Calculated properties

Q: What does r²SCAN give for the (010) surface of La3Sn7 (Cmmm) (ending in Sn over La)?
A: The work function Φ is 3.31 eV.

Q: What does r2SCAN with HSE06 band edges give for a F atom occupying an O lattice site (FO) in AgMoO6P (P21/c, no. 14) (crystallographic site 4e, x/a = 0.04, y/b = 0.16, z/c = 0.76)?
A: The charge-state transition level (+/0) referenced to the VBM is 2.04 eV and the charge-state transition level (+/0) under the CBM is 1.32 eV.

Task: estimate the r2SCAN with HSE06 band edges result for the Mo interstitial (Mo_i) in CN4Si2 (Aea2, no. 41).
Answer: E_ZPL (electron capture, initial charge +1) 3.64 eV, lattice relaxation energy for electron capture by the +1 charge state 1.21 eV, mean phonon energy Eph for capture of an electron by the +1 charge state 65 meV, lower bound on the Huang–Rhys factor S for electron capture in charge state +1 18.4, classical activation energy for non-radiative electron capture by a centre of charge +1 1.23 eV and vertical emission energy for radiative electron capture by the +1 state 2.43 eV

Task: estimate the HSE result for AlIrMgZr (F-43m, no. 216) (remark: without LO-TO splitting).
Answer: maximum zone-center phonon frequency (no LO-TO splitting) 341 cm^-1

Q: What does r²SCAN give for IrMg5 (C2/m, no. 12)?
A: The energy width ΔE of the hyperbolic window is 0.00 eV and the average interband ε₂ between 800 and 2500 nm is 43.

Task: estimate the r²SCAN result for HfAu3 (Pmmn).
Answer: calculated band-gap energy 0.00 eV

Q: What does r²SCAN give for Ag2AsS2 (C2/m)?
A: The calculated band-gap energy is 0.00 eV.

Q: What does r²SCAN give for Ca2IrZn2 (Immm, no. 71)?
A: The DOS at the Fermi level is 0.43 per eV per atom.

Q: What does r²SCAN give for SrAlB3O7 (Cmme) (at 600 K)?
A: The lattice thermal conductivity (κl) along [100] is 6.2 W m-1 K-1, the LTC along the b-axis is 6.8 W m-1 K-1 and the c-axis phonon thermal conductivity kph is 5.8 W m-1 K-1.

Q: What does r²SCAN give for GePtSe (Pca21, no. 29) (at a temperature of 600 K)?
A: The phonon frequency below which 50% of the heat is carried is 58 cm^-1 and the phonon frequency below which 90% of the heat is carried is 109 cm^-1.

Task: estimate the HSE result for O20Sn7Ti3 (110) (Cmmm, no. 65) (top layer 5 O, then Ti2Sn3, from the bulk band edges).
Answer: surface electron affinity χ 5.18 eV

Q: What does r2SCAN+rVV10 give for CsGeRbSeTe2 (C2/m, no. 12)?
A: The enthalpy of formation is -0.86 eV per atom.

Q: What does r²SCAN give for Na5O12Os3 (P31m, no. 157)?
A: The saturation magnetization is 0.047 T and the spin polarization ratio at the Fermi level is -100 %.

When C10H4ClMnO4S (P-1) is measured, the volume is 13.38 Å³/atom (133 K, diffraction).
Task: estimate the r2SCAN+rVV10 result for C10H4ClMnO4S (P-1, no. 2).
Answer: cell volume per atom 12.8 A^3/atom

Task: estimate the r²SCAN result for MnPaS6Sr2 (P21/c, no. 14).
Answer: absolute local spin moment on Mn including SOC 3.68 Bohr magnetons and net μ_spin (SOC) 4.00 μB per formula unit

Task: estimate the r²SCAN result for HfRh/GaN(10-10).
Answer: energy per unit interface area -0.23 J/m²

Task: estimate the r²SCAN result for Ir2NiRh6 (P-1, no. 2).
Answer: elastic stiffness C11 493 GPa, elastic stiffness C12 180 GPa, elastic stiffness C13 183 GPa, elastic stiffness C22 484 GPa, elastic stiffness C23 176 GPa and elastic stiffness C33 508 GPa

Q: What does r²SCAN give for Pd3Zn4 (R-3m, no. 166) (remark: metallic, and in good metals electrons carry most of the heat)?
A: The Pugh's ductility index (B/G) is 5.87, the longitudinal elastic wave velocity (vl) is 4.15 km/s, the transverse acoustic velocity is 1.55 km/s, the average acoustic velocity is 1.75 km/s, the T_Debye is 211 K and the amorphous limit of the lattice thermal conductivity is 0.66 W m-1 K-1.

Task: estimate the r²SCAN result for Pb2GaSbO6 (R3).
Answer: cell volume per atom 16.8 A^3/atom

Task: estimate the r2SCAN+rVV10 result for BaCaAuSb (F-43m).
Answer: n(Ba 5p) per atom summed over filled states 6.0, centroid of the occupied Ba 5p PDOS (E_VBM = 0) -13.45 eV, n(Au 5d) per atom summed over filled states 9.9, centroid of the occupied Au 5d PDOS (E_VBM = 0) -3.81 eV, n(Sb 5s) per atom summed over filled states 1.8 and centroid of the occupied Sb 5s PDOS (E_VBM = 0) -8.48 eV

Q: What does r²SCAN give for ReTa (110) (Pm-3m, no. 221)?
A: The work function Φ is 4.81 eV.

Q: What does r²SCAN give for Ga2Ho3Mn3Si (P-62m, no. 189)?
A: The percentage change in lattice constant a for a volume change of 1% is 0.36 and the percent change in lattice parameter c per 1% change in volume is 0.29.

Task: estimate the r2SCAN+U+rVV10 result for Cl6CuMn2Tl (C2/c, no. 15).
Answer: dNN(Cu–Cl) 2.29 angstrom, dNN(Mn–Cl) 2.34 angstrom and dNN(Tl–Cl) 3.12 angstrom

Task: estimate the r²SCAN result for Ge2Pd5 (C2/c, no. 15).
Answer: rigidity modulus 24 GPa and elastic modulus (E) 69 GPa